Simulation summary

* Ag(C8H6ON4S)(PF6) [Cm]: r2SCAN+rVV10 in-plane effective electron mass m*_e,∥ 2.1 mₑ, DOS effective mass m_d* of the conduction band 5.3 mₑ, N_c at 300 K 3e+20 cm^-3, splitting between the lowest and second-lowest conduction bands 0.36 eV, m_h* 1.9 mₑ, hole mass m_h along the layers 1.3 mₑ
* C₁₄H₁₀O₄N₂ [P-1]: r2SCAN+rVV10 elastic stiffness constant C45 28.0 GPa, elastic stiffness constant C46 17.9 GPa, elastic stiffness constant C56 8.3 GPa
* TiCoSi [P-62m]: AM05 formation energy from the elements -0.9 eV atom⁻¹
* half-Heusler ZrCoSb: DFT (r2SCAN) incompressibility 146 GPa [lab value: bulk modulus = 135 GPa]
* Al₄NP₂As [P3m1], at 7.5 GPa: PET-MAD-S 1.6 (machine-learned potential) volume per atom 17 Å3/atom
* Ba8SrSb6 [R-3]: r2SCAN+rVV10 rms displacement of Ba along c at 298 K 0.142 angstrom, rms displacement of Ba perpendicular to c at 298 K 0.132 angstrom, rms displacement of Sr along c at 298 K 0.150 angstrom, rms displacement of Sr perpendicular to c at 298 K 0.156 angstrom, rms displacement of Sb along c at 298 K 0.119 angstrom, rms displacement of Sb perpendicular to c at 298 K 0.120 angstrom
* PtVO₄ [I4₁md], at 600 K: DFT (r2SCAN) phonon thermal conductivity 9.9 W/m·K, isotopically pure κ_ph 9.9 W/m·K, κ_ph with boundary scattering for 100 nm grains 6.5 W/m·K, thermal diffusivity α (lattice only) 2.7 mm²/s, heat capacity at constant volume (C_v) 3.64 MJ/(m³ K), heat-capacity-weighted anharmonic linewidth-to-frequency ratio in percent 2.5
* SrLa₂PtO₆ [P2₁/c]: DFT (r2SCAN) energy above the convex hull 38 meV atom⁻¹, cohesive energy per atom 5.92 eV atom⁻¹, mass density 7.45 g/cm^3, ΔH_f (incl. SOC) -2.692 eV atom⁻¹
* Y₆MgCu₂ [Immm]: DFT (r2SCAN) DOS(E_F) 0.84 per eV per atom
* Bi4SnS7 [P-3m1], S vacancy, site 2d at 1/3 2/3 0.92: DD-RSH-CAM (remark: further charges may be stable) E(2+/+) - E_VBM 0.97 eV, E_CBM - E(2+/+) 0.00 eV, E(+/0) - E_VBM 0.97 eV, E_CBM - E(+/0) 0.00 eV
* BiAsO₄ [P2₁/c]: DFT (r2SCAN) isochoric specific heat capacity (298 K) 0.326 J/g·K
* V₄FeGaC₂ [P-6m2]: DFT (r2SCAN) L* (CIELAB colour) 78, color coordinate a* 3, CIE 1976 b* coordinate 2, chroma (C*_ab) 4
* La₄CoSn₈ [Pmm2]: DFT (r2SCAN) elastic stiffness constant C11 122 GPa, elastic stiffness constant C12 38.9 GPa, elastic stiffness constant C13 37.7 GPa, elastic stiffness constant C22 104 GPa, elastic stiffness constant C23 42.7 GPa, elastic stiffness constant C33 59.4 GPa
* Cs4KCuO2S [P4/mmm]: hybrid DFT (HSE06) calculated band gap 2.2 eV
* La₂GeS₅ [P2₁/c]: DFT (r2SCAN) root-mean-square displacement of La along one axis at 0 K 0.038 angstrom, root-mean-square displacement of Ge along one axis at 0 K 0.041 angstrom, root-mean-square displacement of S along one axis at 0 K 0.054 angstrom
* ZrSe₂/W₀.₂₅Mo₀.₇₅S₂ vdW heterojunction: r2SCAN+rVV10 with HSE06 band edges conduction band discontinuity ΔE_c (positive if higher in ZrSe₂) -0.817 eV
* Pt2B [P63/mmc]: DFT (r2SCAN) formation energy from the elements -0.2 eV atom⁻¹
* Ag(001) on SiO₂(0001) (quartz structure): r2SCAN+rVV10 with HSE06 band edges Schottky barrier Φ_n 1.83 eV [lab value: Ag on SiO2 (amorphous): Schottky barrier for electrons = 4.2 eV (film)]
* ZrWS4 [Cm]: optB86b-vdW volume per atom 20 Å3/atom
* FePd₇ [Fm-3m]: hybrid DFT (HSE06) lowest zone-centre optic mode frequency (negative when imaginary) 61.40 1/cm
* Hf₂V₂GeSi [P4mm]: DFT (r2SCAN) rigidity modulus 86.2 GPa, modulus of elasticity in tension 221 GPa, negative ratio of transverse to axial strain 0.28, mass density 9.61 g/cm^3, incompressibility K 168 GPa, universal anisotropy factor A_U 3.1
* half-Heusler ScPdSb: DFT (r2SCAN) static ε_r 19
* takedaite (Ca₃(BO₃)₂), electrons as charge carriers: r2SCAN + spin-orbit coupling thermopower S with 1e+18 carriers/cm³ at 900 K -562 μV K⁻¹, thermopower S with 1e+19 carriers/cm³ at 900 K -365 μV K⁻¹, thermopower S with 1e+20 carriers/cm³ at 900 K -180 μV K⁻¹, thermopower S with 1e+21 carriers/cm³ at 900 K -66 μV K⁻¹
* Ag₆AuGa [P4/mmm]: DFT (r2SCAN) L* (CIELAB colour) 95, color coordinate a* -1, CIE 1976 b* coordinate 3, chroma (C*_ab) 3
* AuTeBr₈ [P-1]: r2SCAN+rVV10 Pugh's ratio B/G 2.21, longitudinal sound velocity 2.02 km/s, shear wave velocity 1.07 km/s, average speed of sound 1.20 km/s, Debye temperature θ_D 112 K, minimum lattice thermal conductivity 0.23 W/m·K
* Ca3TeO6 [R-3]: DFT (r2SCAN) energy above the convex hull 30 meV atom⁻¹, cohesive energy per atom 5.15 eV atom⁻¹, mass density 4.30 g/cm^3, ΔH_f (incl. SOC) -2.583 eV atom⁻¹
* LiTl₂USe₄ [P2/m]: r2SCAN+rVV10 Tl 6s orbital occupancy per atom 1.9, occupied Tl 6s band center relative to the valence band maximum -4.40 eV, Tl 6p orbital occupancy per atom 1.0, U 6d orbital occupancy per atom 2.6, U 5f orbital occupancy per atom 2.8, occupied U 5f band center relative to the valence band maximum -0.90 eV
* ordered MoTe₁.₅Se₀.₅ [P-6m2], at 300 K: r2SCAN+rVV10 phonon thermal conductivity 20 W/m·K, isotopically pure κ_ph 22 W/m·K, κ_ph with boundary scattering for 100 nm grains 9.4 W/m·K, thermal diffusivity α (lattice only) 13 mm²/s, heat capacity at constant volume (C_v) 1.60 MJ/(m³ K), heat-capacity-weighted anharmonic linewidth-to-frequency ratio in percent 0.39
* Cu₂GeSe₃(010) [Cc]/CdTe(110) [F-43m] heterojunction: r2SCAN+rVV10 with HSE06 band edges valence band discontinuity ΔE_v (positive if higher in Cu₂GeSe₃) 0.394 eV, conduction band discontinuity ΔE_c (positive if higher in Cu₂GeSe₃) -0.414 eV
* K₂LaUTe₄ [P2/m]: r2SCAN+rVV10 magnitude of the U spin magnetic moment with spin-orbit coupling 2.66 μB, total spin magnetic moment with spin-orbit coupling 2.89 μB per formula unit
* Hf₂Co₂Ga [Immm]: DFT (r2SCAN) incompressibility 156 GPa
* wurtzite-derived CdSnN₂: hybrid DFT (HSE06) calculated E_g^dir 0.84 eV, calculated E_g^SOC 0.84 eV